crystal	symmetry	case	theory	average volume per atom [A^3/atom]	measured
La4BiSbN	Cmcm	-	r²SCAN+rVV10	29.7	-
monoclinic ordered SiSe0.5S1.5	Cm	-	r²SCAN+rVV10	25.4	-
monoclinic CsSbSe2	P21/c	-	SCAN	36.5	volume 35.65 Å³/atom (diffraction)
cubic In4Co4BiSb3	P-43m	uniaxial strain ε = +1% along [110]	GGA-PBEsol	19.5	-
monoclinic CaYRu2Si4	Pm	-	r2SCAN meta-GGA	17.8	-
hexagonal ordered ZrAuGa0.5Al0.5	P-6m2	-	r2SCAN meta-GGA	18.3	-
Ba2Pb2Hf3ZrO12	P-4m2	-	SevenNet-l3i5 (machine-learned potential)	14.8	-
monoclinic ordered Mg0.4Cd0.4Hg0.2Se0.2Te0.8	Cm	-	PET-OMAD-S (machine-learned potential)	32.6	-
tetragonal Ba3RuO5	P4/mmm	-	r2SCAN meta-GGA	16.6	-
orthorhombic ordered Cd0.5Hg0.25Zn0.25S	Pmm2	-	r²SCAN0+SOC	23.6	-
tetragonal ordered ZrVGe0.5Si0.5	P4mm	-	r2SCAN meta-GGA	16.6	-
tetragonal NbCo4Sb2Te2	P42/m	-	r2SCAN meta-GGA	19.7	-